{"formula": "In₆P₃AsSb₂", "sg": "P3m1", "xc": "LDA", "volume per atom [Å³ per atom]": 28}
{"formula": "Nb₁.₅Ti₀.₅GaC", "sg": "P6₃/mmc", "case": "disordered solid solution", "xc": "r²SCAN", "volume per atom [Å³ per atom]": 14}
{"formula": "rhombohedral BaBiO₃", "xc": "r²SCAN+rVV10", "volume per atom [Å³ per atom]": 16, "measured": "volume 16.58 Å³/atom (diffraction)"}
{"formula": "AgS2", "sg": "Pa-3", "xc": "PBEsol", "volume per atom [Å³ per atom]": 19}